MgPd5Ag2 in I4/mmm was studied in DFT (PBEsol), where its mean atomic volume equals 15 Å3/atom. Within r2SCAN+U, NiCo₂SiO₄ in Cm is found to have a mean atomic volume of 11 Å3/atom. CaRhAl₅ in P4/mmm was studied in OFR2, where its mean atomic volume equals 18 Å3/atom. Within DFT (r2SCAN), Ti₂NbPd in Fm3̄m is found to have a mean atomic volume of 16 Å3/atom. Sr₃Ga₂O₆ in I4/mmm was studied in MACE-MPA-0 (machine-learned potential), where its mean atomic volume equals 14 Å3/atom. Within MS-B86bl, Au₂AgZn in P4/mmm (at 8 GPa) is found to have a mean atomic volume of 15 Å3/atom. Within r2SCAN+rVV10, (NH₄)₂ReI₆ in P4/mnc is found to have a mean atomic volume of 21 Å3/atom. Measurements on (NH4)2ReI6 (P4/mnc) find a volume of 20.53 Å³/atom (diffraction). Within DFT (r2SCAN), Co₃B in Pnma is found to have a mean atomic volume of 9 Å3/atom. Experimentally, Co3B (Pnma) has a volume of 9.54 Å³/atom (diffraction).